monoclinic Ba₂Ce₃Se₈ (C2/m, No. 12) by r²SCAN+rVV10 → average QTAIM charge of Ba 1.50 e, average QTAIM charge of Ce 1.86 e, average QTAIM charge of Se -1.07 e
tetragonal YTiAsO (P4/nmm, No. 129) by DFT (r2SCAN) → electric field gradient Vzz at As 1.62 ×10²¹ V/m², As-site field-gradient asymmetry parameter 0.00, As NQCC (absolute value) 12.2 MHz, highest pure quadrupole resonance frequency of arsenic 6.09 MHz, electric field gradient Vzz at O 0.45 ×10²¹ V/m², O-site field-gradient asymmetry parameter 0.00
Pd6BiSe (R-3m) by DFT (r2SCAN) → reflectance at 450 nm 50 %, reflectance at 550 nm 55 %, reflectance at 633 nm 54 %, reflectance at 650 nm 53 %
LaRh2GaP (P4/nmm) by DFT (r2SCAN) → volume-normalised absorption cross-section of a small spherical particle in water over 400–700 nm 17 μm²/μm³, volume-normalised absorption cross-section of a small spherical particle in water over 700–1350 nm 7.2 μm²/μm³
tetragonal Sr₃Mg₂ (P4/mmm, No. 123) by AM05 → density of states within about 0.2 eV of the Fermi energy 0.888 states/eV per atom, isotropic shear modulus μ (Hill approximation) 12.97 GPa, Young's modulus (Voigt–Reuss–Hill average) 32.55 GPa, single-crystal elastic constant C11 32.89 GPa, single-crystal elastic constant C12 14.65 GPa, single-crystal elastic constant C13 17.94 GPa
monoclinic RbNbOCl₄ (C2, No. 5) by r²SCAN+rVV10 → formation energy -2.12 eV atom⁻¹
monoclinic phosphoryl nitride (PON) (Cc, No. 9) by DFT (r2SCAN) → E_above_hull 55 meV per atom, energy of cohesion 4.90 eV atom⁻¹, crystal density 2.99 g/cc
tetragonal SrLaAg₂ (P4/mmm, No. 123) by DFT (r2SCAN) → La NQCC (absolute value) 1.79 MHz, highest pure quadrupole resonance frequency of lanthanum 0.383 MHz, electric field gradient Vzz at Ag -2.27 ×10²¹ V/m², Ag-site field-gradient asymmetry parameter 0.00
orthorhombic lithium gallium oxide (LiGaO₂) (Pna2₁, No. 33) by r²SCAN+rVV10 → κ_lat along the a axis at 300 K from the phonon Boltzmann equation in r2SCAN 23.14 W/(m K), κL along b at 300 K (r2SCAN, phonon BTE) 21.06 W/(m K), lattice thermal conductivity along the c axis at 300 K (BTE, r2SCAN) 25.17 W/(m K), phonon mean free path at 50% cumulative lattice thermal conductivity at 300 K (BTE, r2SCAN) 125.3 nm, average lattice thermal conductivity κL at 300 K without isotope scattering (Boltzmann transport equation, r2SCAN) 23.62 W/(m K), proportion of heat-carrying phonon scattering due to four-phonon interactions in an r2SCAN BTE calculation at 300 K 3.8 % [measured: thermal conductivity = 17 W/(m K) (single crystal, 295 K, 3-omega)]
rhombohedral GST-124 (GeSb₂Te₄) (R3m, No. 160), at 300 K by r²SCAN+rVV10 → median mean free path of heat-carrying phonons 15 nm, median vg of heat-carrying phonons 1.3 km s⁻¹, median lifetime of heat-carrying phonons 11 ps
Zr2RuHg (P4/mmm) by DFT (r2SCAN) → volume 19.4 A^3/atom
orthorhombic Bi₃O₄Br (Pnna, No. 52) by DFT (r2SCAN) → frequency ω of the strongest infrared-active mode 527 cm-1, infrared intensity IIR of the strongest IR-active phonon 1211 km/mol, sum of infrared (IR) band intensities 6909 km/mol, highest infrared-active longitudinal optical mode frequency 630 cm-1